Simulation summary

Compound & Space group & Case & Theory & Remark & Result & measured \\
\hline
chalcopyrite AlAgS2 & No. 122 & (110)-plane biaxial strain: +2.4% & PET-OMat-S (machine-learned potential) & - & strain energy per atom 7.713 meV/atom; mean in-plane stress σ∥ (positive = tensile) 2.387 GPa & - \\
TlSr2Si2 & No. 65 & - & r2SCAN meta-GGA & - & volume 28.0 Å^3/atom & - \\
Bi2GeSe4 & No. 8 & - & r²SCAN+D4 & - & ρ 6.97 g/cm3; signed distance to the hull of all other phases (positive above) 27 meV/atom & - \\
TlCuSO5H & No. 11 & - & r²SCAN+U+rVV10 & - & mean combined spin moment of each Cu atom and the polarization it induces 1 Bohr magnetons & - \\
Sc2Se3 & No. 12 & - & r2SCAN meta-GGA & - & frequency of the strongest IR mode 186 1/cm; band strength A of the most intense IR absorption 843 km/mol; total infrared absorption intensity 3102 km/mol; highest polar LO phonon frequency 312 1/cm & - \\
Bi3La4 & No. 139 & - & r²SCAN+rVV10 & - & enthalpy of formation -1.14 eV atom⁻¹ & - \\
La3NiAl5 & P-62m & - & SevenNet-0 (machine-learned potential) & - & enthalpy of formation -0.48 eV atom⁻¹ & - \\
TaCu2AgTe2S2 & No. 16 & - & r2SCAN meta-GGA & - & volume 25.6 Å^3/atom & - \\
IrF3 & No. 167 & point defect O(F) & HSE06 hybrid DFT & - & trap level Et − Ev (0/-) 2.42 eV; trap depth Ec − Et (0/-) 0.81 eV & - \\
Ni7Co4Fe & No. 2 & - & BEEF-vdW & doubtful: it includes the strain energy of another functional's geometry & enthalpy of formation -0.01 eV atom⁻¹ & - \\
SnFeBi2O6 & No. 14 & - & r²SCAN+U & - & maximum spin moment within an atomic sphere 3.45 Bohr magnetons; average spin splitting in the highest 1 eV of occupied states 0.026 eV; mean spin-splitting energy over the first 1 eV of the unoccupied bands 0.045 eV; altermagnetic stabilisation energy, min E_other − min EAM 1.3 meV per magnetic atom & - \\
Bi2ErO4Br & No. 123 & - & r²SCAN+SOC & - & undoped Seebeck coefficient α at 900 K (scattering rate ∝ DOS) -921 μV/K & - \\
SnTe2 & P63mc & -1% biaxial strain in the (0001) plane & HSE06 hybrid DFT & - & average DOS within approximately ±0.2 eV of the Fermi level 0.235 states/eV per atom & - \\
ScCuCaSeS2 & No. 63 & p-type conduction & HSE06+SOC & - & Seebeck coefficient (1e+18 cm⁻³ doping, 900 K) 687 μV/K; Seebeck coefficient (1e+19 cm⁻³ doping, 900 K) 489 μV/K; Seebeck coefficient (1e+20 cm⁻³ doping, 900 K) 296 μV/K; Seebeck coefficient (1e+21 cm⁻³ doping, 900 K) 121 μV/K & - \\
MoNbBaKO6 & No. 98 & double counting: following, bands: r2scan, kelvin: 600 & r²SCAN+DMFT at 600 K & - & magnetic-ion character at the poorer band edge in DMFT, set to 0 if gapless or if a wide band determines the gap 0.00 % & - \\
Sc2Ag2C & R-3m & - & r2SCAN meta-GGA & - & interband part of Im ε(ω) at a photon energy of 3 eV 6.9; interband part of Im ε(ω) at a photon energy of 5 eV 5.7 & - \\
ZrCuSiAs & P4/nmm & holes & HSE06+SOC & - & Seebeck coefficient (1e+18 cm⁻³ doping, 600 K) -13 μV/K; Seebeck coefficient (1e+19 cm⁻³ doping, 600 K) -13 μV/K; Seebeck coefficient (1e+20 cm⁻³ doping, 600 K) -14 μV/K; Seebeck coefficient (1e+21 cm⁻³ doping, 600 K) -17 μV/K & - \\
Ir3Pd3Ge2Si & Amm2 & - & MACE-MPA-0 (machine-learned potential) & without LO-TO splitting & maximum zone-center phonon frequency (no LO-TO splitting) 382 1/cm & - \\
In2Ru & No. 123 & - & r2SCAN meta-GGA & - & main component Vzz of the EFG tensor at Ru -5.21 ×10²¹ V/m²; Ru quadrupolar asymmetry parameter ηQ 0.00; absolute value of the nuclear quadrupole coupling constant of ruthenium 58.0 MHz; highest zero-field quadrupole resonance frequency of the Ru nuclei 17.4 MHz; main component Vzz of the EFG tensor at In 28.4 ×10²¹ V/m²; In quadrupolar asymmetry parameter ηQ 0.57 & - \\
CoNi2Ga3 & P4/mmm & at 6 GPa & OFR2 & - & volume 11.3 Å^3/atom & - \\
NbS & No. 187 & (10-10)-plane biaxial strain: -2% & BEEF-vdW & - & average DOS within approximately ±0.2 eV of the Fermi level 0.615 states/eV per atom; avg. Fermi velocity vF 5.595 10⁵ m/s; strain energy per atom 14.44 meV/atom; mean in-plane stress σ∥ (positive = tensile) -7.272 GPa & - \\
Ba2ZnSnSe5 & Cmc21 & - & r²SCAN+rVV10 & - & 5p-projected electron count per Ba site in the occupied bands 6.0; Ba 5p-band center vs. VBM (occupied states) -12.34 eV; 3d-projected electron count per Zn site in the occupied bands 10; Zn 3d-band center vs. VBM (occupied states) -6.31 eV; 5s-projected electron count per Sn site in the occupied bands 1.3; Sn 5s-band center vs. VBM (occupied states) -7.56 eV & - \\
LiOH & No. 129 & - & r²SCAN+rVV10 & - & linear pressure coefficient of Eg 158 meV/GPa; computed volume deformation potential of the band gap aV -3.41 eV; computed logarithmic volume derivative of the minimum direct bandgap -3.41 eV; bulk modulus (K) 21.6 GPa & bulk modulus 11.4 GPa (neutron powder diffraction) \\
GaYNa2Cl6 & No. 146 & - & r²SCAN+rVV10 & - & ΔE_hull 65 meV/atom; cohesive energy 3.83 eV atom⁻¹; ρ 2.60 g/cm3 & - \\